According to PBE+D3(BJ), rock-salt KI (at the lattice parameters of RbI) has a computed minimum direct band gap of 3.565 eV. Experiment gives unstrained KI (Fm-3m) a band gap of 6.32 eV (from Wannier series limit, n=1 and 2 lines, optical exciton series). According to DFT-PBE, Mg2Si in Fm-3m (+2.4% uniaxial strain along [111], other dimensions held) (remark: doubtful: the gap is so narrow that the bands may be crossed or inverted) has a computed minimum direct band gap of 1.702 eV. Measurements on unstrained Mg2Si (Fm-3m) find a smallest direct gap of 2.17 eV (roughly, at 77 K, by reflectivity). According to HSE06@PBE, Nb₂O₅ in Pmm2 has a computed minimum direct band gap of 3.951 eV. When Nb2O5 (orthorhombic, Pbam) is measured, the band gap is 3.5 eV. According to HSE06@PBE, CdSO₄ in I4̄ has a computed minimum direct band gap of 5.959 eV.